Computed values

1. TiTaZn4 (No. 47): r²SCAN formation energy relative to the convex hull 104 meV/atom, energy of cohesion 3.21 eV per atom, N(EF) 0.48 per eV per atom, Sommerfeld constant without mass enhancement 6.72 mJ/(mol K²), volumetric mass density 9.06 g/cm^3, DFT+SOC formation energy -0.122 eV per atom
2. Rh2ZnIn (No. 123): r²SCAN formation energy relative to the convex hull 20 meV/atom, energy of cohesion 4.18 eV per atom, N(EF) 0.32 per eV per atom, Sommerfeld constant without mass enhancement 3.00 mJ/(mol K²), volumetric mass density 10.74 g/cm^3
3. Cu3SF8 (No. 21): PBEsol+DMFT electronic specific heat coefficient Cel/T 46.55 mJ/(mol K²)
4. TiFe14Ga (No. 65): r²SCAN formation energy relative to the convex hull 11 meV/atom, energy of cohesion 4.62 eV per atom, N(EF) 0.55 per eV per atom, Sommerfeld constant without mass enhancement 20.6 mJ/(mol K²), volumetric mass density 7.76 g/cm^3
5. Ni6SnSe2 (No. 107): PBEsol+DMFT electronic specific heat coefficient Cel/T 19.575 mJ/(mol K²)
6. MoGe2 (No. 180): PBEsol+DMFT electronic specific heat coefficient Cel/T 0.993 mJ/(mol K²)
7. AgVO3 (No. 11): r²SCAN Cv (T = 50 K) 27.0 J/(mol K), Cv (T = 100 K) 51.5 J/(mol K), Cv (T = 200 K) 80.5 J/(mol K), Cv (T = 298 K) 96.0 J/(mol K), Cv (T = 600 K) 115.0 J/(mol K), Cv (T = 1000 K) 121.0 J/(mol K)
8. Ti2CuAl3 (No. 194): PBEsol+DMFT electronic specific heat coefficient Cel/T 17.214 mJ/(mol K²)
9. Y4CTe3 (Cmmm): r2SCAN+rVV10 formation energy relative to the convex hull 33 meV/atom, energy of cohesion 5.40 eV per atom, N(EF) 0.32 per eV per atom, Sommerfeld constant without mass enhancement 6.08 mJ/(mol K²), volumetric mass density 6.00 g/cm^3, DFT+SOC formation energy -1.317 eV per atom
10. CoPtAl2 (P1): PBEsol+DMFT electronic specific heat coefficient Cel/T 10.236 mJ/(mol K²)
11. CuAg2Zn (No. 99): r²SCAN formation energy relative to the convex hull 53 meV/atom, energy of cohesion 2.78 eV per atom, N(EF) 0.26 per eV per atom, Sommerfeld constant without mass enhancement 2.48 mJ/(mol K²), volumetric mass density 9.60 g/cm^3
12. Co3Ni (No. 65): r²SCAN formation energy relative to the convex hull 32 meV/atom, energy of cohesion 4.70 eV per atom, N(EF) 0.84 per eV per atom, Sommerfeld constant without mass enhancement 7.88 mJ/(mol K²), volumetric mass density 9.14 g/cm^3
13. Y2IrAuIn4 (Amm2): r²SCAN formation energy relative to the convex hull 20 meV/atom, energy of cohesion 4.22 eV per atom, N(EF) 0.35 per eV per atom, Sommerfeld constant without mass enhancement 6.64 mJ/(mol K²), volumetric mass density 9.57 g/cm^3, DFT+SOC formation energy -0.683 eV per atom
14. CeCrOSe2 (C2/m): r²SCAN formation energy relative to the convex hull 0.0 meV/atom, energy of cohesion 5.19 eV per atom, N(EF) 0.45 per eV per atom, Sommerfeld constant without mass enhancement 5.25 mJ/(mol K²), volumetric mass density 6.49 g/cm^3
15. ScPt2B (No. 180): r²SCAN formation energy relative to the convex hull 10 meV/atom, energy of cohesion 6.40 eV per atom, N(EF) 0.16 per eV per atom, Sommerfeld constant without mass enhancement 1.52 mJ/(mol K²), volumetric mass density 12.29 g/cm^3, DFT+SOC formation energy -0.986 eV per atom
16. CsBe4As3 (No. 123): GGA-PBEsol S at 298.15 K 218.08 J/(mol K)
17. Er2Re3Si5 (No. 128): r²SCAN (remark: 4f levels left out) formation energy relative to the convex hull 0.0 meV/atom, N(EF) 0.36 per eV per atom, Sommerfeld constant without mass enhancement 8.6 mJ/(mol K²), volumetric mass density 10.53 g/cm^3, DFT+SOC formation energy -0.617 eV per atom
18. Y2MgZrO6 (No. 14): r²SCAN phonon contribution to the entropy (T = 50 K) 10 J/(mol K), phonon contribution to the entropy (T = 100 K) 43 J/(mol K), phonon contribution to the entropy (T = 200 K) 122 J/(mol K), phonon contribution to the entropy (T = 298 K) 193 J/(mol K), phonon contribution to the entropy (T = 600 K) 345 J/(mol K), phonon contribution to the entropy (T = 1000 K) 467 J/(mol K)
19. Ta4ZnSi (No. 124): r²SCAN formation energy relative to the convex hull 30 meV/atom, energy of cohesion 6.67 eV per atom, N(EF) 0.56 per eV per atom, Sommerfeld constant without mass enhancement 7.92 mJ/(mol K²), volumetric mass density 13.94 g/cm^3, DFT+SOC formation energy -0.348 eV per atom
20. PtSnS4 (C2/m): r2SCAN+rVV10 Cv (T = 50 K) 25.8 J/(mol K), Cv (T = 100 K) 66.6 J/(mol K), Cv (T = 200 K) 115.8 J/(mol K), Cv (T = 298 K) 132.6 J/(mol K), Cv (T = 600 K) 145.2 J/(mol K), Cv (T = 1000 K) 148.2 J/(mol K)
21. La4Y5Sc2 (C2/m): r²SCAN formation energy relative to the convex hull 85 meV/atom, energy of cohesion 3.95 eV per atom, N(EF) 1.45 per eV per atom, Sommerfeld constant without mass enhancement 37.6 mJ/(mol K²), volumetric mass density 4.90 g/cm^3
22. non-crystalline Si0.36C0.64:H (11 at.% H, 2.362 g/cc): r2SCAN+rVV10 (remark: a learned potential made the glass) vibrational entropy S_vib at 300 K 1.111 k_B per atom, E_ZPE 135 meV/atom
23. SrLaRh2Al4 (Amm2): r²SCAN formation energy relative to the convex hull 40 meV/atom, energy of cohesion 4.62 eV per atom, N(EF) 0.46 per eV per atom, Sommerfeld constant without mass enhancement 8.64 mJ/(mol K²), volumetric mass density 5.30 g/cm^3
24. VNi12Zn3 (No. 123): r²SCAN formation energy relative to the convex hull 11 meV/atom, energy of cohesion 4.21 eV per atom, N(EF) 0.59 per eV per atom, Sommerfeld constant without mass enhancement 22.1 mJ/(mol K²), volumetric mass density 9.01 g/cm^3
25. BaMg6Si2 (No. 123): r²SCAN formation energy relative to the convex hull 34 meV/atom, energy of cohesion 2.61 eV per atom, N(EF) 0.29 per eV per atom, Sommerfeld constant without mass enhancement 6.12 mJ/(mol K²), volumetric mass density 2.67 g/cm^3
26. Rb6I2BrCl2 (No. 12): r2SCAN+rVV10 formation energy relative to the convex hull 45 meV/atom, energy of cohesion 2.86 eV per atom, N(EF) 0.05 per eV per atom, Sommerfeld constant without mass enhancement 1.3 mJ/(mol K²), volumetric mass density 3.04 g/cm^3, DFT+SOC formation energy -1.762 eV per atom
27. CoMn2S4 (C2/m): r²SCAN Cv (T = 50 K) 36.4 J/(mol K), Cv (T = 100 K) 95.2 J/(mol K), Cv (T = 200 K) 145.6 J/(mol K), Cv (T = 298 K) 160.3 J/(mol K), Cv (T = 600 K) 170.8 J/(mol K), Cv (T = 1000 K) 172.9 J/(mol K)
28. barite-type BaSeO4, temperature: 300: self-consistent phonons (a learned potential corrected by r2SCAN, on DFT's structure as the potential relaxed it when warm) lowest static phonon frequency in the supercell at 300 K (SCPH, r2SCAN-corrected potential) 29 cm-1, SCPH static frequency of the lowest cell-doubling phonon at 300 K with an r2SCAN-corrected MLIP 29 cm-1, lowest static optical phonon frequency at Γ (SCPH, r²SCAN-corrected potential, 300 K) 30 cm-1, anharmonicity score σ^A with quantum zero-point fluctuations at 300 K from SCPH using an r2SCAN-corrected machine-learned potential 0.25, vibrational free energy at 300 K from SCPH with an r2SCAN-corrected potential 25.1 meV/atom, SCPH vibrational entropy S_vib at 300 K (r2SCAN-corrected potential) 150.6 J/(mol K); vs experiment: standard entropy 175.73 J/(mol K)
29. YZrSi2 (Pmc21): r²SCAN formation energy relative to the convex hull 70 meV/atom, energy of cohesion 5.66 eV per atom, N(EF) 0.41 per eV per atom, Sommerfeld constant without mass enhancement 3.84 mJ/(mol K²), volumetric mass density 5.02 g/cm^3
30. Al2S3 (Cc): r²SCAN phonon contribution to the entropy (T = 50 K) 8.5 J/(mol K), phonon contribution to the entropy (T = 100 K) 31.0 J/(mol K), phonon contribution to the entropy (T = 200 K) 78.0 J/(mol K), phonon contribution to the entropy (T = 298 K) 116.5 J/(mol K), phonon contribution to the entropy (T = 600 K) 195.0 J/(mol K), phonon contribution to the entropy (T = 1000 K) 257.0 J/(mol K); vs experiment: Al2S3 (P61): standard entropy 116.9 J/(mol K) (298.15 K, evaluated compilation)
31. SrRuO4F (No. 12): PBEsol+DMFT electronic specific heat coefficient Cel/T 30.765 mJ/(mol K²)
32. LaPd4Te2 (No. 136): r²SCAN formation energy relative to the convex hull 0.0 meV/atom, energy of cohesion 4.36 eV per atom, N(EF) 0.55 per eV per atom, Sommerfeld constant without mass enhancement 9.10 mJ/(mol K²), volumetric mass density 9.59 g/cm^3, DFT+SOC formation energy -0.795 eV per atom